Computed values

PET-OMat (a learned potential that was trained on PBE), at its own relaxed structure and not DFT's run on rock-salt ZrN (space group Fm-3m) finished: cell volume per atom = 12.1 Å³ per atom [experiment: volume = 11.99 Å³/atom (diffraction)]
DFT (PBEsol) run on LaNbO4 (space group I4_1/amd) finished: cell volume per atom = 16.2 Å³ per atom [experiment: LaNbO4 (C2/c): volume = 13.85 Å³/atom (diffraction)]
r2SCAN meta-GGA run on NbIr2 (space group Cmcm) finished: cell volume per atom = 15.3 Å³ per atom
r2SCAN meta-GGA run on Pr8C8Cl5 (space group P2_1/c) finished: cell volume per atom = 20.7 Å³ per atom
DFT (PBEsol) run on CsRb3Ca4As2Sb2 (space group I4mm) finished: cell volume per atom = 37.3 Å³ per atom
SevenNet-l3i5 (machine-learned potential) run on K2NiF4-type Sr2MnO4 (remark: not the ground state) finished: cell volume per atom = 13.4 Å³ per atom [experiment: volume = 12.80 Å³/atom (diffraction)]
r2SCAN meta-GGA run on Pb3S2BrCl (space group Cm) finished: cell volume per atom = 32.8 Å³ per atom
r2SCAN+U run on CuNiO2 (space group C2/m) finished: cell volume per atom = 9.3 Å³ per atom
r2SCAN meta-GGA run on Mg3CdS4 (space group Pm-3m) finished: cell volume per atom = 18.4 Å³ per atom
SevenNet-l3i5 (machine-learned potential) run on MnRhPd6 (space group P4/mmm) finished: cell volume per atom = 15.0 Å³ per atom
r2SCAN meta-GGA run on ScCuGe (space group Pnma) finished: cell volume per atom = 16.2 Å³ per atom
r2SCAN meta-GGA run on Sr3Zn11 (space group Immm) finished: cell volume per atom = 19.8 Å³ per atom
rev-vdW-DF2 run on demicheleite-(Cl) (BiSCl) (space group Pnma) finished: cell volume per atom = 25.8 Å³ per atom [experiment: volume = 25.79 Å³/atom (diffraction)]
vdW-DF-cx run on Ba3Sc2HfO9 (space group P-3m1), -0.5% biaxial strain in the (0001) plane finished: cell volume per atom = 14.4 Å³ per atom
r2SCAN meta-GGA run on AcInTe2 (space group P21/m) finished: cell volume per atom = 34.3 Å³ per atom
DFT (PBEsol) run on Ga2AsBi (space group I-42d), at 1.5 GPa finished: cell volume per atom = 26.1 Å³ per atom
r2SCAN meta-GGA run on Mg6ZrS8 (space group Fm-3m) finished: cell volume per atom = 18.9 Å³ per atom
PET-OMAD-S (machine-learned potential) run on LaTaN2O (space group Fmmm) finished: cell volume per atom = 13.0 Å³ per atom
PET-OMat-S (machine-learned potential) run on Ti2Ru3 (space group I4/mmm) finished: cell volume per atom = 14.6 Å³ per atom
r2SCAN+SOC run on ZrPd2Zn (space group I4/mmm) finished: cell volume per atom = 16.0 Å³ per atom
DFT (PBEsol) run on Sc5Au (space group C2/m) finished: cell volume per atom = 22.0 Å³ per atom
vdW-DF run on CsNaZn2P2 (space group P-3m1) finished: cell volume per atom = 25.4 Å³ per atom
r2SCAN meta-GGA run on Pd2ZnAl2 (space group P4/mbm) finished: cell volume per atom = 15.1 Å³ per atom
r2SCAN+rVV10 run on C20H6F8N6O6 (space group P-1) finished: cell volume per atom = 10.6 Å³ per atom [experiment: volume = 11.23 Å³/atom (173 K, diffraction)]